DFT results

crystal & space group & case & method & volume per atom [Å³/atom] & lab value \\
\hline
orthorhombic Hf$_6$TeSe$_3$ & Amm2 & - & r²SCAN+rVV10 & 22.2 & - \\
orthorhombic Nd$_2$Ti$_3$O$_8$Cl$_2$ & Pbcn & - & r2SCAN meta-GGA & 14.4 & - \\
hexagonal YZrRh & P$\bar{6}$2m & - & r2SCAN meta-GGA & 22.2 & - \\
orthorhombic NbNi$_2$Si$_2$ & Fmmm & - & r2SCAN meta-GGA & 12.8 & - \\
ZrPd2Au & I4/mmm & at 20 GPa & DFT (PBEsol) & 15.0 & - \\
tetragonal Rb$_{24}$PbCd$_7$I$_{40}$ & I$\bar{4}$m2 & - & HSEsol & 43.9 & - \\
tetragonal CZTS & P$\bar{4}$2c & - & MACE-MPA-0 (machine-learned potential) & 20.4 & Cu2ZnSnS4 (I-4): volume 20.02 Å³/atom (293 K, diffraction) \\
rhombohedral PbSnSe$_2$ & R3m & - & PET-MAD-S 1.6 (machine-learned potential) & 29.9 & - \\
orthorhombic YNi$_4$Pt & Cmmm & - & r2SCAN meta-GGA & 14.2 & - \\
triclinic ZnTiSb$_2$O$_6$ & P$\bar{1}$ & - & r²SCAN+rVV10 & 13.5 & - \\
tetragonal NbFe$_2$Rh$_3$ & P4/nmm & - & r2SCAN meta-GGA & 14.0 & - \\
YbNiIn2 & Cmcm & - & MACE-MPA-0 (machine-learned potential) & 21.6 & volume 21.08 Å³/atom (diffraction) \\